First-principles data

| Crystal | Space group | Case | Method | Remark | Result | observed |
|---|---|---|---|---|---|---|
| As₂Pd₇Sb | I4/mmm | 121Sb Mössbauer spectrum | DFT (r2SCAN) | - | Sb Mössbauer shift δ (w.r.t. InSb) 0.71 mm/s; electric quadrupole interaction parameter eQV_zz for antimony -0.62 mm/s; antimony electric field gradient (V_zz) 1.41 ×10²¹ V/m²; electric field gradient asymmetry η at the antimony nucleus 0.00 | - |
| L10 IrV | - | - | DFT (r2SCAN) | - | density of states at the Fermi level 0.78 per eV per atom | - |
| chalcopyrite AgAlSe₂ | I4̄2d | - | DFT (r2SCAN) | - | silver electric field gradient (V_zz) 4.51 ×10²¹ V/m²; electric field gradient asymmetry η at the silver nucleus 0.00; aluminum electric field gradient (V_zz) -0.08 ×10²¹ V/m²; electric field gradient asymmetry η at the aluminum nucleus 0.00; magnitude of C_Q(Al) 0.283 MHz; highest Al NQR frequency 0.085 MHz | - |
| Nb3SI3Cl4 | P3m1 | - | r²SCAN+rVV10 shifted to the HSE06 gap | - | computed onset energy in excess of the band gap E_g 0.04 eV; photon energy at which the direct absorption coefficient reaches 10 μm⁻¹ 1.71 eV; coefficient of direct absorption for 589 nm light 13 per μm; maximum theoretical PV efficiency for a 0.5-micrometer-thick absorber (direct absorption only) 28.6 % | - |
| CuRh₃Sc₄ | P4/mmm | (110) face, 11.2 Å film | hybrid DFT (HSE06) | - | DOS within ~0.2 eV of E_F 0.582 states/eV per atom | - |
| Al₅Ga₃Sr₂ | P4̄m2 | - | r²SCAN+rVV10 | - | DOS within ~0.2 eV of E_F 0.207 states/eV per atom | - |
| columbite-type MgO₆V₂ | Pbcn | hydrogen interstitial defect, in the growth that favours it most | r²SCAN with HSE06 band edges | - | midgap formation energy -0.30 eV | - |
| AsHLi₂Sr | Cmcm | (100) face, 8.4 Å film | SG4 | - | surface ionization potential 3.6 eV | - |
| K₂PbS₂ | P2₁/c | - | r²SCAN+rVV10 shifted to the HSE06 gap | - | long-wavelength refractive index 2.21; high-frequency dielectric constant ε_∞ 4.90; n at 589 nm 2.43; birefringence in the long-wavelength limit 0.113; Δn(589 nm) 0.132; photon energy at which the direct absorption coefficient reaches 1 μm⁻¹ 2.54 eV | - |
| TaON | C2/m | - | DFT (r2SCAN) | - | constant-volume specific heat capacity at 298 K 0.263 J/(g K) | - |
| MgAg2SnSe4 | I-4 | - | DFT (PBEsol) | - | mean atomic volume 27 A^3/atom | - |
| Ta2B | I4/mcm | - | DFT (r2SCAN) | - | mean atomic volume 14 A^3/atom | volume 13.56 Å³/atom (diffraction) |
| Al₂BaSe₂Te₂ | Cccm | at 600 K | r²SCAN+rVV10 | - | a-axis κ_ph within one 100 nm crystallite 1.0 W/(m K); lattice contribution to the thermal conductivity along b within one grain of size 100 nm 0.49 W/(m K); single-grain lattice thermal conductivity κ_l (c axis, 100 nm grain) 0.46 W/(m K) | - |
| Ag₂GePbS₄ | Ama2 | - | DFT (r2SCAN) | - | n (E ∥ a) 2.831; refractive index for light polarized along the b axis 2.751; n (E ∥ c) 2.750 | - |
| CuPd₄Sc | Cmmm | - | DFT (r2SCAN) | - | average net Bader charge per Sc atom 1.64 e; average net Bader charge per Pd atom -0.40 e; average net Bader charge per Cu atom -0.03 e | - |
| β-O₄SiSr₂ | P2₁/c | - | DFT (r2SCAN) | - | hole Fröhlich polaron binding energy 378 meV; Fröhlich binding energy for electrons 140 meV | - |
| Ca₄Se₃Sr | I4mm | - | DFT (PBEsol) | - | G-modulus 22 GPa; Young's modulus (Y) 55 GPa | - |
| Cl₆FeGa | Cm | 57Fe Mössbauer spectrum | r²SCAN+rVV10 | - | Fe Mössbauer shift δ (w.r.t. alpha-Fe) 0.31 mm/s; Mössbauer quadrupole splitting of iron 1.77 mm/s; iron electric field gradient (V_zz) 9.28 ×10²¹ V/m²; electric field gradient asymmetry η at the iron nucleus 0.97; Fe spin moment (atomic sphere) 3.75 μ_B | - |
| Cu₁₂Sc | I4/mmm | - | DFT (r2SCAN) | - | Bader volume averaged over Sc sites 11.4 Å3; Bader volume averaged over Cu sites 12.6 Å3 | - |
| monoclinic HfS₃ (001) deposited on cubic C (110) | - | - | r²SCAN+rVV10 | - | shortest distance across the interface 1.84 Å | - |
| La₅Li₅N₁₂Si₄ | P4̄b2 | chromium dopant on a lithium site, site 2c at 0 0.5 0 | DD-RSH-CAM | - | (2+/3+) level relative to the valence band maximum 0.75 eV; (2+/3+) level's depth below the conduction band minimum 3.24 eV; (+/2+) level relative to the valence band maximum 1.67 eV; (+/2+) level's depth below the conduction band minimum 2.32 eV; (0/+) level relative to the valence band maximum 2.95 eV; (0/+) level's depth below the conduction band minimum 1.05 eV | - |
| Sc2S3 | P-1 | - | DFT (r2SCAN) | - | largest ω_LO among the polar modes 406 cm^-1 | - |
| CoSbS3 | Pnma | Co vacancy | r²SCAN with HSE06 band edges | further charges may be stable | E_ZPL (electron capture, initial charge 0) 0.70 eV; relaxation energy for electron capture in charge state 0 0.28 eV; mean phonon energy ħω for electron capture at q = 0 28 meV; S (Huang–Rhys, lower bound) for e⁻ capture at q = 0 10.0; classical electron capture barrier ΔE_b (initial charge 0) 0.16 eV; PL peak position for radiative electron capture by the 0 charge state 0.42 eV | - |
| BaSrAuI | R3m | - | r²SCAN+rVV10 | - | ab-plane effective electron mass 0.17 m0; electron effective mass m_e* along the c direction 0.64 m0 | - |
| CrRhTe₄ | P2/m | - | r²SCAN+rVV10 | - | net spin moment 0.0 μB per atom | - |
| In₅Mg₂Sc | I4/mmm | - | DFT (r2SCAN) | - | closest In–In contact distance 3.14 Å; Mg–In nearest-neighbor distance 3.14 Å; Sc–In nearest-neighbor distance 3.14 Å | - |
| Al₂Au₈In | C2/m | - | DFT (r2SCAN) | - | magnitude of C_Q(Al) 4.68 MHz; highest Al NQR frequency 1.34 MHz | - |
| Bi₃Ta gate on a-ZrO₂ | - | - | DFT (r2SCAN) | a learned potential made the glass; this method failed a lab check: effective work function on HfO₂ | metal gate effective work function 4.163 eV | - |
| NaNiIO6 | P312 | electrons | r²SCAN+SOC | - | S (900 K, doping 1e+18 cm⁻³) -831 μV K⁻¹; S (900 K, doping 1e+19 cm⁻³) -636 μV K⁻¹; S (900 K, doping 1e+20 cm⁻³) -437 μV K⁻¹; S (900 K, doping 1e+21 cm⁻³) -239 μV K⁻¹ | - |
| PtSe₄Sn₅ | I4/mmm | - | hybrid DFT (HSE06) | - | computed E_g^SOC 0.00 eV | - |
| HfSc₂Zn₃ | P4/mmm | - | DFT (r2SCAN) | metallic, and in good metals electrons carry most of the heat | B/G ratio 1.85; longitudinal elastic wave velocity (v_l) 4.79 km/s; shear wave velocity 2.69 km/s; average acoustic velocity 2.99 km/s; Debye temperature θ_D 339 K; minimum lattice contribution to the thermal conductivity 0.82 W/(m K) | - |
| Ca₂RhRuSi₂ | P4̄m2 | - | DFT (r2SCAN) | - | magnitude of C_Q(Ru) 50.7 MHz; highest Ru NQR frequency 15.2 MHz; rhodium electric field gradient (V_zz) 5.69 ×10²¹ V/m²; electric field gradient asymmetry η at the rhodium nucleus 0.00; silicon electric field gradient (V_zz) -0.73 ×10²¹ V/m²; electric field gradient asymmetry η at the silicon nucleus 0.55 | - |